Within r2SCAN+rVV10 with HSE06 band edges, a P4/nmm LaOBr (001)/F-43m GaN (110) heterostructure is found to have a VBM of LaOBr relative to GaN of -1.47 eV and a CBM of LaOBr relative to GaN of 0.546 eV.

Within r2SCAN+SOC, mobile electrons in Sn$_2$SeS (#31) (remark: The undoped crystal's own electrons and holes change the coefficient by 10 μV/K or more up to 10¹⁸ per cm³ at 900 K, and the second set's often at heavier doping and lower temperature too. Those values hang on the gap, and on giving electrons and holes the same relaxation time. r2SCAN usually makes a gap too narrow. HSE06 gives these bands a gap of 1.01 eV) is found to have a Seebeck coefficient (1e+18 cm⁻³ doping, 900 K) of -504 uV/K, a Seebeck coefficient (1e+19 cm⁻³ doping, 900 K) of -401 uV/K, a Seebeck coefficient (1e+20 cm⁻³ doping, 900 K) of -233 uV/K and a Seebeck coefficient (1e+21 cm⁻³ doping, 900 K) of -108 uV/K.

SnRbH (#11) was studied in r2SCAN+rVV10, where its hole DOS effective mass equals 2.3 m₀, its effective density of states in the valence band at 300 K equals 9e+19 cm^-3 and its energy separation between the two highest valence bands equals 0.40 eV.

Within r2SCAN, CrNi5Pd2 (I4/mmm) is found to have a mean atoms-in-molecules (AIM) basin volume for Cr of 9.9 Å3, a mean atoms-in-molecules (AIM) basin volume for Ni of 11.4 Å3 and a mean atoms-in-molecules (AIM) basin volume for Pd of 14.5 Å3.

P4$_3$2$_1$2 Cu$_2$S (102)/R-3m YOF (0001) was studied in r2SCAN+rVV10, where its work of interfacial separation equals 0.389 J/m2, its shortest distance across the interface equals 2.25 angstrom and its interface dipole barrier equals 0.785 eV.

the Er$_5$Si$_3$/Si (001) contact, with interfacial Ge was studied in r2SCAN, where its interfacial energy per unit area (γ$_{int}$) equals 0.39 J/m2.

Within HSE06+SOC, mobile electrons in CuAu-ordered Ga$_2$SbAs (#115) is found to have a Seebeck coefficient (1e+18 cm⁻³ doping, 600 K) of -341 uV/K, a Seebeck coefficient (1e+19 cm⁻³ doping, 600 K) of -195 uV/K and a Seebeck coefficient (1e+20 cm⁻³ doping, 600 K) of -85 uV/K.

The 237Np Mössbauer effect in NpPO$_4$F (#62) was studied in r2SCAN, where its isomer shift (IS) at the Np site relative to NpAl$_2$ equals -6 mm/s.

Bi$_2$C$_3$O$_9$ (#8) was studied in rev-vdW-DF2, where its density equals 6.11 g/cm3 and its energy relative to competing phases equals 25 meV/atom.

Within r2SCAN+SOC, Ru$_6$MnTa$_5$ (#71) is found to have an anisotropy constant K of 0.19 MJ/m³, an E$_{MAE}$ of 0.22 meV per magnetic atom, an anisotropy field of 1.3 T, a hardness parameter κ of 1.31, a theoretical maximum energy product of 27 kJ/m³ and a total spin magnetisation (μ₀M_spin) of 0.37 T.

Within HSE06+SOC, α-TiNI (Pmmn) is found to have an intrinsic electrical conductivity in the c direction divided by the relaxation time at 300 K of 3.5e-05 ×10¹⁸ per Ω m s, an intrinsic electrical conductivity in the c direction divided by the relaxation time at 600 K of 0.0077 ×10¹⁸ per Ω m s and an intrinsic electrical conductivity in the c direction divided by the relaxation time at 900 K of 0.051 ×10¹⁸ per Ω m s.

IrRh$_2$Nb (#123) was studied in r2SCAN, where its formation energy from the elements equals -0.61 eV/atom.

Within r2SCAN+rVV10, PaSbSe$_4$ (#12) is found to have an E_above_hull of 19 meV/atom, a cohesive energy per atom of 4.38 eV/atom, a density of 6.22 g/cm3 and a DFT+SOC formation energy of -0.983 eV/atom.

Within EAM (force field), Ag$_2$Cu$_3$Ni (#164) (+2% axial strain in the [0001] direction) is found to have a strain energy per atom of 2.487 meV/atom and a longitudinal stress in uniaxial tension (+) or compression (−) of 2.876 GPa.

RhSbSe (#198) (at 10 gigapascals) was studied in PBEsol, where its softest optical mode frequency at q = 0 (negative if unstable) equals 103.3 cm-1.

Within r2SCAN+rVV10, Bi$_2$OS$_2$ (#12) is found to have a shortest Bi–O distance of 2.14 angstrom and a shortest Bi–S distance of 2.54 angstrom.

Lu(OH)2Cl (Pnma) was studied in r2SCAN+rVV10 shifted to the HSE06 gap, where its refractive index n$_a$ at 589 nm equals 1.87, its real part of the refractive index for E ∥ b at 589 nm equals 1.87 and its refractive index along the c axis at 589 nm equals 1.82.

Within r2SCAN, the Ni–vacancy pair moving on the Ti sublattice in rock-salt TiC (#225) (remark: The search reached its limit of time before it had tried every likely hop, so a lower path is likelier than usual; The C atoms round a vacancy of Ti can bond to each other in many ways, of which a search meets only some) is found to have a 3D migration barrier of 5.88 eV and a highest transition-state energy among solute hops of 5.63 eV.

MnGdRbSe$_3$ (#63) was studied in r2SCAN+rVV10, where its net spin moment equals 0.00 μB per atom.

Within LDA, PtSrTeO$_6$ (#149) is found to have a calculated energy gap of 2.40 eV.

Within HSE06, Hf$_3$N$_4$ (#62) is found to have a calculated minimum direct band gap of 1.87 eV and a calculated band gap with SOC of 1.83 eV. When Hf3N4 (I-43d) is measured, the band gap is 1.8 eV (at an unstated temperature, by x-ray absorption and emission). When Hf3N4 (cubic (c-Hf3N4), I-43d) is measured, the band gap is 1.8 eV.

Pd2HfGe (Cmcm) was studied in r2SCAN, where its Pd 4d PDOS at E$_F$ (states/eV/Pd atom) equals 0.34, its Hf 5d PDOS at E$_F$ (states/eV/Hf atom) equals 0.85, its Ge 4s PDOS at E$_F$ (states/eV/Ge atom) equals 0.021 and its Ge 4p PDOS at E$_F$ (states/eV/Ge atom) equals 0.54.

GaPHI (#156) was studied in HSE06, where its calculated minimum direct band gap equals 1.36 eV and its calculated band gap with SOC equals 1.00 eV.

Within HSE06, pyrite-type PtN$_2$ is found to have a calculated minimum direct band gap of 2.92 eV, a density of 13.54 g/cm3 and an energy relative to competing phases of 455 meV/atom.

Within r2SCAN+U, MnSO4·H2O (C2/c) is found to have a ⟨μ$_{spin}$(Mn)⟩ including induced moments of 5 μ_B.

VRhMnSe$_4$ (#1) was studied in r2SCAN, where its calculated minimum direct band gap equals 0.27 eV.

ScK$_2$IO$_6$ (#166) was studied in r2SCAN, where its E_above_hull equals 30 meV/atom, its cohesive energy per atom equals 4.20 eV/atom, its density equals 4.07 g/cm3 and its DFT+SOC formation energy equals -1.790 eV/atom.

Within r2SCAN, Ca$_7$Sr$_5$ (#25) is found to have a shortest Ca–Ca bond length of 3.91 angstrom, a shortest Sr–Sr bond length of 3.99 angstrom and a shortest Sr–Ca distance of 4.01 angstrom.

A neutral missing O atom in Mn$_2$BaO$_3$ (#71) was studied in r2SCAN, where its vacancy-induced change in total magnetic moment equals 0.00 μ_B.

Within PBEsol, LaCuSi (P63/mmc) (on the lattice of LaZnSi) is found to have a softest optical mode frequency at q = 0 (negative if unstable) of 75.02 cm-1.

Within HSEsol, Co$_2$SiO$_4$ (#62) is found to have a characteristic Debye temperature Θ of 579 K. Experiment gives it a Debye temperature of 551 K (300 K, from elastic constants).

Within r2SCAN+D3(BJ), rhombohedral MoS$_2$ (sheared by +1.2% between the [1-100] and [0001] axes) is found to have a calculated direct band gap of 1.802 eV.